Calculated properties

formula; symmetry; case; functional; result; experiment
alpha-beryllium sulphate; -; +2% biaxial strain in the (001) plane, other dimensions held; DFT-PBEsol; theoretical band gap 6.94 eV; -
CsLiMn2As2; P4/nmm; -; r2SCAN+rVV10; "lead of the best altermagnetic order over the best other 0.4 meV per magnetic atom; mean altermagnetic splitting 0.070 eV; largest altermagnetic splitting 0.23 eV"; -
K3AcO3; Pm-3m; -; DFT-r2SCAN; volume 21.0 Å³/atom; -
cadmium diarsenide; Pna21; -; DFT-HSE06; theoretical least direct gap 1.65 eV; -
CsBCl4; F-43m; -; DFT-PBE; "density 2.22 g/cm³; energy above competing phases -64 meV/atom; cohesive energy 3.52 eV/atom"; -
ordered Rb0.25K0.75I; Pm-3m; -; DFT-PBE; theoretical band gap 3.75 eV; -
Zr2Ga; P63/mmc; -; DFT-PBEsol; net moment 0.00 μB/atom; -
BaB2O4; C2; -; DFT-r2SCAN; bulk modulus 65 GPa; BaB2O4 (β, R3): bulk modulus 60.6 GPa
Mn4PN5; C2; -; DFT-r2SCAN; "density 4.92 g/cm³; cohesive energy 4.63 eV/atom; states at Fermi level 0.20 per eV per atom"; -
otavite (CdCO3); R-3c; -; DFT-PBEsol; volume 11.5 Å³/atom; volume 11.39 Å³/atom (diffraction)
HgMn2O4; I41/amd; -; DFT-r2SCAN; "density 7.29 g/cm³; energy above competing phases 138 meV/atom; cohesive energy 4.19 eV/atom"; -
palladium(II) sulfate; C2/c; P_S center; the study of a defect (r2SCAN, against HSE06's band edges); defect's formation energy in mid-gap, under the growth that favours it 0.63 eV; -